{"formula": "Ga3BN4", "sg": "P-43m", "xc": "r2SCAN meta-GGA", "αV/3 (300 K) [×10⁻⁶ K⁻¹]": 3.775, "Grüneisen parameter at 300 K": 0.969, "constant-pressure heat capacity at 300 K [J/(mol K)]": 127.36, "entropy at 298.15 K [J/(mol K)]": 102.80}
{"formula": "cubic PdAl2", "sg": "Fm-3m", "xc": "r2SCAN meta-GGA", "αV/3 (300 K) [×10⁻⁶ K⁻¹]": 9.494, "Grüneisen parameter at 300 K": 1.547, "constant-pressure heat capacity at 300 K [J/(mol K)]": 70.02, "entropy at 298.15 K [J/(mol K)]": 85.92}
{"formula": "bcc chromium (Cr)", "xc": "DFT (PBEsol)", "αV/3 (300 K) [×10⁻⁶ K⁻¹]": 6.289, "Grüneisen parameter at 300 K": 1.612, "constant-pressure heat capacity at 300 K [J/(mol K)]": 22.54, "entropy at 298.15 K [J/(mol K)]": 22.08, "observed": "linear thermal expansion coefficient 6.2 10⁻⁶/K (298 K, wrought), Grüneisen parameter 0.9 (298 K, heat capacity taken from Debye model, expansion and bulk modulus), heat capacity 23.4 J/(mol K) (293 K), standard entropy 23.8 J/(mol K) (298.15 K, evaluated compilation)"}
{"formula": "cubic SiGe3C4", "sg": "P-43m", "xc": "DFT (PBEsol)", "αV/3 (300 K) [×10⁻⁶ K⁻¹]": 3.182, "Grüneisen parameter at 300 K": 0.814, "constant-pressure heat capacity at 300 K [J/(mol K)]": 126.64, "entropy at 298.15 K [J/(mol K)]": 103.28}
{"formula": "cubic B4As3P", "sg": "P-43m", "xc": "DFT (PBEsol)", "αV/3 (300 K) [×10⁻⁶ K⁻¹]": 3.694, "Grüneisen parameter at 300 K": 0.781, "constant-pressure heat capacity at 300 K [J/(mol K)]": 132.72, "entropy at 298.15 K [J/(mol K)]": 114.24, "extraordinary minus ordinary refractive index": 0.000}
{"formula": "delafossite CuGaO2", "sg": "R-3m", "xc": "r2SCAN meta-GGA", "αV/3 (300 K) [×10⁻⁶ K⁻¹]": 6.416, "in-plane (⊥ c) coefficient of linear thermal expansion at 300 K [×10⁻⁶ K⁻¹]": 8.551, "linear thermal expansion coefficient parallel to the c axis at 300 K [×10⁻⁶ K⁻¹]": 2.147, "Grüneisen parameter at 300 K": 1.102, "constant-pressure heat capacity at 300 K [J/(mol K)]": 77.04, "entropy at 298.15 K [J/(mol K)]": 80.52, "observed": "standard entropy 83.3 J/(mol K) (298 K)"}
{"formula": "chalcopyrite copper gallium sulfide (CuGaS2)", "xc": "r2SCAN meta-GGA", "αV/3 (300 K) [×10⁻⁶ K⁻¹]": 8.775, "Grüneisen parameter at 300 K": 1.127, "constant-pressure heat capacity at 300 K [J/(mol K)]": 90.36, "entropy at 298.15 K [J/(mol K)]": 117.48, "observed": "linear thermal expansion coefficient 7.7 10⁻⁶/K, heat capacity 89.2 J/(mol K) (single crystal)"}
{"formula": "orthorhombic TaNi3", "sg": "Fmmm", "xc": "DFT (PBEsol)", "αV/3 (300 K) [×10⁻⁶ K⁻¹]": 8.509, "Grüneisen parameter at 300 K": 1.911, "constant-pressure heat capacity at 300 K [J/(mol K)]": 95.28, "entropy at 298.15 K [J/(mol K)]": 118.72}
{"formula": "cubic Ga4Bi3Sb", "sg": "P-43m", "xc": "PET-OMAD-S (machine-learned potential)", "αV/3 (300 K) [×10⁻⁶ K⁻¹]": 2.896, "Grüneisen parameter at 300 K": 0.280, "constant-pressure heat capacity at 300 K [J/(mol K)]": 193.20, "entropy at 298.15 K [J/(mol K)]": 364.00}
{"formula": "rhombohedral Mo3AsP2", "sg": "R32", "xc": "r2SCAN meta-GGA", "αV/3 (300 K) [×10⁻⁶ K⁻¹]": 5.796, "Grüneisen parameter at 300 K": 1.526, "constant-pressure heat capacity at 300 K [J/(mol K)]": 132.96, "entropy at 298.15 K [J/(mol K)]": 137.34}
{"formula": "orthorhombic GeC3", "sg": "Imm2", "xc": "r2SCAN meta-GGA", "αV/3 (300 K) [×10⁻⁶ K⁻¹]": 2.693, "Grüneisen parameter at 300 K": 0.876, "constant-pressure heat capacity at 300 K [J/(mol K)]": 50.40, "entropy at 298.15 K [J/(mol K)]": 34.672}
{"formula": "Mg2PtAuSb2", "sg": "P-4m2", "xc": "DFT (PBEsol)", "αV/3 (300 K) [×10⁻⁶ K⁻¹]": 12.09, "Grüneisen parameter at 300 K": 1.800, "constant-pressure heat capacity at 300 K [J/(mol K)]": 146.28, "entropy at 298.15 K [J/(mol K)]": 223.26}
{"formula": "zincblende gallium nitride (GaN)", "xc": "PET-OMAD-S (machine-learned potential)", "αV/3 (300 K) [×10⁻⁶ K⁻¹]": 4.111, "Grüneisen parameter at 300 K": 0.849, "constant-pressure heat capacity at 300 K [J/(mol K)]": 35.92, "entropy at 298.15 K [J/(mol K)]": 33.52, "observed": "GaN (P63mc): heat capacity 36 J/(mol K), standard entropy 36.4 J/(mol K) (at 298 K, by low-temperature heat-capacity calorimetry); GaN (hexagonal, P63mc): linear thermal expansion coefficient 5.59 10⁻⁶/K"}
{"formula": "AlH3", "sg": "R-3c", "xc": "DFT (PBEsol)", "αV/3 (300 K) [×10⁻⁶ K⁻¹]": 8.648, "in-plane (⊥ c) coefficient of linear thermal expansion at 300 K [×10⁻⁶ K⁻¹]": 11.09, "linear thermal expansion coefficient parallel to the c axis at 300 K [×10⁻⁶ K⁻¹]": 3.772, "Grüneisen parameter at 300 K": 0.457, "constant-pressure heat capacity at 300 K [J/(mol K)]": 40.08, "entropy at 298.15 K [J/(mol K)]": 30.908, "observed": "heat capacity 9.61 cal/(mol K) (hexagonal, 298.15 K, calorimetry), standard entropy 30 J/(mol K) (hexagonal, 298.15 K)"}
{"formula": "lime (calcium oxide) (CaO)", "xc": "r2SCAN meta-GGA", "αV/3 (300 K) [×10⁻⁶ K⁻¹]": 10.85, "Grüneisen parameter at 300 K": 1.530, "constant-pressure heat capacity at 300 K [J/(mol K)]": 42.40, "entropy at 298.15 K [J/(mol K)]": 39.08, "observed": "linear thermal expansion coefficient 13.8 10⁻⁶/K (cubic, 293 to 1273 K), Grüneisen parameter 1.27, heat capacity 42.8 J/(mol K) (lime, 298 K), standard entropy 38.1 J/(mol K) (cubic, 298 K)"}
{"formula": "tetragonal CoRhSi4", "sg": "P4/mmm", "xc": "PET-OMAD-S (machine-learned potential)", "αV/3 (300 K) [×10⁻⁶ K⁻¹]": 8.393, "Grüneisen parameter at 300 K": 1.642, "constant-pressure heat capacity at 300 K [J/(mol K)]": 130.50, "entropy at 298.15 K [J/(mol K)]": 132.96}
{"formula": "cubic CrMo", "sg": "Fd-3m", "xc": "r2SCAN meta-GGA", "remark": "doubtful: differences from other cells or methods may come from unequal k-meshes, smearings or other settings", "αV/3 (300 K) [×10⁻⁶ K⁻¹]": 6.457, "Grüneisen parameter at 300 K": 1.866, "constant-pressure heat capacity at 300 K [J/(mol K)]": 45.96, "entropy at 298.15 K [J/(mol K)]": 51.92}
{"formula": "orthorhombic ReOs", "sg": "Pmma", "xc": "r2SCAN meta-GGA", "αV/3 (300 K) [×10⁻⁶ K⁻¹]": 4.985, "Grüneisen parameter at 300 K": 2.235, "constant-pressure heat capacity at 300 K [J/(mol K)]": 48.94, "entropy at 298.15 K [J/(mol K)]": 67.64}
{"formula": "fluorite-type AuIn2", "xc": "PET-OMAD-S (machine-learned potential)", "αV/3 (300 K) [×10⁻⁶ K⁻¹]": 20.71, "Grüneisen parameter at 300 K": 2.410, "constant-pressure heat capacity at 300 K [J/(mol K)]": 76.71, "entropy at 298.15 K [J/(mol K)]": 142.92}
{"formula": "fluorite-type PtSn2", "sg": "Fm-3m", "xc": "DFT (PBEsol)", "αV/3 (300 K) [×10⁻⁶ K⁻¹]": 11.32, "Grüneisen parameter at 300 K": 2.045, "constant-pressure heat capacity at 300 K [J/(mol K)]": 75.12, "entropy at 298.15 K [J/(mol K)]": 129.24}
{"formula": "monoclinic wolframite scandium niobate (ScNbO4)", "xc": "PET-OMAD-S (machine-learned potential)", "αV/3 (300 K) [×10⁻⁶ K⁻¹]": 4.161, "Grüneisen parameter at 300 K": 0.744, "constant-pressure heat capacity at 300 K [J/(mol K)]": 114.12, "entropy at 298.15 K [J/(mol K)]": 105.96}
{"formula": "trigonal Fe3Ti2Si", "sg": "P-3m1", "xc": "DFT (PBEsol)", "αV/3 (300 K) [×10⁻⁶ K⁻¹]": 6.912, "Grüneisen parameter at 300 K": 1.585, "constant-pressure heat capacity at 300 K [J/(mol K)]": 130.44}
{"formula": "alpha-aluminum fluoride (AlF3)", "sg": "R-3c", "xc": "r2SCAN meta-GGA", "αV/3 (300 K) [×10⁻⁶ K⁻¹]": 17.29, "in-plane (⊥ c) coefficient of linear thermal expansion at 300 K [×10⁻⁶ K⁻¹]": 25.09, "linear thermal expansion coefficient parallel to the c axis at 300 K [×10⁻⁶ K⁻¹]": 1.708, "Grüneisen parameter at 300 K": 0.707, "constant-pressure heat capacity at 300 K [J/(mol K)]": 74.08, "entropy at 298.15 K [J/(mol K)]": 64.24, "observed": "heat capacity 75.1 J/(mol K) (298 K), standard entropy 66.4 J/(mol K) (hexagonal, 298 K)"}